Calculated properties

1. BaMg4In2 [R-3m]: r2SCAN meta-GGA average QTAIM charge of Ba 1.22 e, average QTAIM charge of Mg 1.22 e, average QTAIM charge of In -3.05 e
2. VSn₃O₅ [P2₁/c]: r²SCAN+U+rVV10 calculated E_g (direct) 0.96 eV
3. sodalite-type Mg₄P₆N₁₂S, S monovacancy (VS): HSE06 hybrid DFT (remark: further charges may be stable) (2−/1−) level relative to the valence band maximum 5.96 eV, (2−/1−) level's depth below the conduction band minimum 0.39 eV
4. PdSrP [I4₁md], -0.5% strain applied along the [100] axis: MACE-MPA-0 (machine-learned potential) lowest q = 0 optical phonon frequency ν_opt (minus sign if imaginary) 80.93 1/cm
5. orthorhombic PdS2 [Pbca], holes: r²SCAN + spin-orbit coupling (remark: The undoped crystal's own electrons and holes change the coefficient by 10 μV/K or more up to 10¹⁹ per cm³ at 300 K, up to 10²⁰ at 600 K and up to 10²⁰ at 900 K, and the second set's often at heavier doping and lower temperature too. Those values, of which some even have their sign reversed, hang on the gap, and on giving electrons and holes the same relaxation time. r2SCAN usually makes a gap too narrow. HSE06 gives these bands a gap of 0.86 eV) S (600 K, doping 1e+18 cm⁻³) -31 μV K⁻¹, S (600 K, doping 1e+19 cm⁻³) -12 μV K⁻¹, S (600 K, doping 1e+20 cm⁻³) 112 μV K⁻¹, S (600 K, doping 1e+21 cm⁻³) 53 μV K⁻¹
6. AlPtMn₂ [P4/mmm]: r2SCAN meta-GGA site magnetic moment (max.) 3.75 Bohr magnetons, magnetisation μ_0M 0.00 T, abs(P(E_F)) 0.00 %, energy of the lowest non-ferromagnetic order relative to the ferromagnetic state -71 meV per magnetic atom
7. ordered CdSe₀.₂Te₀.₈ [I4̄m2], (100) surface plane, film thickness 4.5 Å: HSE03 calculated band-gap energy 2.4 eV [expt.: bulk CdSe0.2Te0.8 (alloy, F-43m): band gap = 1.43 eV (photoluminescence)]
8. Sn₂Cd₂P₃Sb [C2], under biaxial strain of +4.5% in the (010) plane, other dimensions fixed: PET-OMat-S (machine-learned potential) lowest q = 0 optical phonon frequency ν_opt (minus sign if imaginary) 49.90 1/cm
9. C₆H₁₀O₃ [P3₂], pressurized to 4 GPa: DD-r²SCANH calculated E_g^dir 8.386 eV
10. Cu6GaAl3 [P21/m]: r2SCAN meta-GGA electric field gradient V_zz at Ga 1.56 ×10²¹ V/m², EFG asymmetry parameter η at the Ga site 0.35, Ga NQCC (absolute value) 6.43 MHz, frequency of the uppermost Ga NQR line 3.28 MHz
11. MgCrSi2O6 [Pbca]: r²SCAN+U average QTAIM charge of Mg 1.77 e, average QTAIM charge of Cr 1.50 e, average QTAIM charge of Si 3.33 e, average QTAIM charge of O -1.65 e
12. AlCd₃ScO₆ [R3m], pressurized to 4 GPa: GGA-PBEsol lowest q = 0 optical phonon frequency ν_opt (minus sign if imaginary) 14.06 1/cm